Computed values

Calculations on B3MnV in #63 with r²SCAN yield a maximum local magnetic moment of 2.21 μ_B, a μ_0M_s of 0.00 T, an abs((N_↑ − N_↓)/(N_↑ + N_↓)) at EF of 0.00 % and a magnetic energy difference ΔE = E_other − EFM (lowest-energy other order) of -23 meV per magnetic atom.
With LDA, we obtain for Cl in Cmce (at 6 GPa) (remark: without LO-TO splitting) a highest optical phonon frequency at Γ of 450 cm⁻¹. Experiment gives Cl (Cmce) at ambient pressure a highest zone-centre phonon of 540 cm⁻¹ (15 K, Raman spectroscopy).
With r²SCAN, we obtain for the V_P-Se_P complex in InP (indium monophosphide) a metastable (+1/+2) level relative to the valence band maximum of 0.63 eV.
With r²SCAN, we obtain for GeTc3 (21-30) in #194 a WF of 4.37 eV.
With r²SCAN, we obtain for Gd3O24Y13 (001) in #5 (terminated by O over YO, from the bulk band edges) an E_vac − E_CBM of 0.78 eV.
With r²SCAN, we obtain for A-type samarium sesquioxide a second-order elastic constant C11 of 248 GPa, a second-order elastic constant C12 of 144 GPa, a second-order elastic constant C13 of 98.2 GPa, a second-order elastic constant C33 of 166 GPa, a second-order elastic constant C44 of 79.9 GPa and a second-order elastic constant C14 of 42.8 GPa.
With r²SCAN+rVV10, we obtain for Cl8Ga2Sn3 in #12 an E above hull of 131 meV atom⁻¹, a cohesive energy of 3.09 eV per atom, a ρ of 3.34 g/cc and a formation energy per atom including spin-orbit coupling of -1.006 eV per atom.
With r²SCAN+rVV10, we obtain for AsNiTe4 in #10 an ε2^inter(3 eV) of 16 and an ε2^inter(5 eV) of 4.4.
Calculations on braunite (Mn7O12Si) with r²SCAN+U yield a second-order elastic constant C11 of 276 GPa, a second-order elastic constant C12 of 128 GPa, a second-order elastic constant C13 of 133 GPa, a second-order elastic constant C33 of 309 GPa, a second-order elastic constant C44 of 71.7 GPa and a second-order elastic constant C66 of 42.0 GPa.
With r²SCAN, we obtain for Co2LaSb2 in #129 an electronic DOS at the Fermi energy of 0.61 per eV per atom.
With r²SCAN+rVV10, we obtain for Cs2Bi2ZnS5 in Pnma a number of electrons in occupied 5p states per Cs atom of 6.0, an occupied Cs 5p band centre relative to the VBM of -7.95 eV, a number of electrons in occupied 6s states per Bi atom of 2.0, an occupied Bi 6s band centre relative to the VBM of -9.64 eV, a number of electrons in occupied 6p states per Bi atom of 2.2 and a number of electrons in occupied 3d states per Zn atom of 10.
With r²SCAN, we obtain for S2Sc4Sn in #63 (remark: metallic, and in good metals electrons carry most of the heat) a K/G of 1.97, a speed of longitudinal sound waves of 5.97 km/s, a transverse speed of sound of 3.29 km/s, a mean sound speed of 3.67 km/s, a Debye characteristic temperature of 399 K and a minimal lattice thermal conductivity (k_min) of 0.93 W m-1 K-1.